With SCAN, we obtain for Cd₂ZnSe₃ in Cc a calculated E_g (direct) of 1.101 eV. In experiments on Cd2ZnSe3 (alloy, P63mc), the band gap is 1.99 eV (295 K, photoluminescence).
Calculations on MgC2 in P42/mnm (-0.8% biaxial strain in the (110) plane) with HSE06 yield a calculated E_g (direct) of 3.964 eV.
Calculations on Na₂SiS₃ in Cmc2₁ with HSE06 yield a calculated E_g (direct) of 4.327 eV.
Calculations on Mg₂RuH₆ in Fm3̄m (+2% [111] uniaxial strain) with HSE06 yield a calculated E_g (direct) of 4.539 eV, a ΔE vs. the undeformed cell of 1.193 meV atom⁻¹ and a stress along the uniaxial loading direction (positive for tension) of 2.628 GPa.
Calculations on MgIn₂HfO₆ in R3̄ with LDA yield a calculated E_g (direct) of 2.640 eV.
Calculations on MgIn₂SnO₆ in R3 with AM05 yield a calculated E_g (direct) of 1.867 eV.
Calculations on BaSrAuP in F4̄3m with LMBJ yield a calculated E_g (direct) of 1.329 eV.
With GW (G₀W₀@r2SCAN), we obtain for LiN₃ in R3̄m (+2.25% [0001]/[11̄00] shear strain) a calculated E_g (direct) of 7.766 eV.
With HSE06, we obtain for Mg₂ZnN₂ in C2/m a calculated E_g (direct) of 1.712 eV, a G_H of 46.77 GPa, a modulus of elasticity (Hill average) of 121.7 GPa, a ν (Hill average) of 0.301, a polycrystalline longitudinal elastic wave velocity v_l of 6.811 km s⁻¹ and a shear sound speed (polycrystalline) of 3.635 km s⁻¹.
With r2SCAN+D3(BJ), we obtain for PF₃ in Ama2 ((100)-plane biaxial strain: -1.5%) a calculated E_g (direct) of 6.298 eV.
With HSE06, we obtain for ordered PbSe₀.₈Te₀.₂ in R3̄m (P = 8 GPa) a calculated E_g (direct) of 0.366 eV.
Calculations on ordered Mg₀.₅Hg₀.₅Se in R3m with PBEsol yield a calculated E_g (direct) of 0.213 eV.
Calculations on ScBN₂(112̄0) surface in P3m1 (film thickness 4.6 Å) with HSE06 yield a calculated E_g (direct) of 2.223 eV.
Calculations on ordered AlAs₀.₂₅P₀.₇₅ in P3m1 with r2SCAN+D3(BJ) yield a calculated E_g (direct) of 2.565 eV.
Calculations on SrHfPb₂O₆ in F4̄3m with GAM yield a calculated E_g (direct) of 2.205 eV.
Calculations on LiNbSO6 in R3 with TASK yield a calculated E_g (direct) of 3.456 eV.
With LDA, we obtain for RbMg₄P₂As in P4/mmm (+3.6% [100] uniaxial strain) a calculated E_g (direct) of 1.154 eV.
Calculations on TiNH in F4̄3m (in the ZrNH lattice) with B1WC yield a calculated E_g (direct) of 1.383 eV.
Calculations on ordered Ti₀.₂₅Zr₀.₇₅S₀.₂₅Se₁.₇₅ in P3m1 with optB88-vdW (remark: doubtful: the gap is so narrow that the bands may be crossed or inverted) yield a calculated E_g (direct) of 0.252 eV.
With HSE06+D3(BJ), we obtain for Pt2S2SeTe in P21/m a calculated E_g (direct) of 1.018 eV.
With HSEsol, we obtain for ordered Ba₀.₂₅Ca₀.₇₅Se(110) surface in P4/mmm (film thickness 9.2 Å) a calculated E_g (direct) of 2.932 eV.
Calculations on C₂HBr₅ in Pnma (P = 1.5 GPa) with HSE06+D3(BJ) yield a calculated E_g (direct) of 4.027 eV and a m_h* (harmonic average over directions) of 1.920 m0.
With HSE06, we obtain for MgSn₂S₂Se in Immm (in the MgPb₂S₂Se lattice) a calculated E_g (direct) of 1.266 eV.
Calculations on KRhTe2 in R3m with r2SCAN yield a calculated E_g (direct) of 1.016 eV.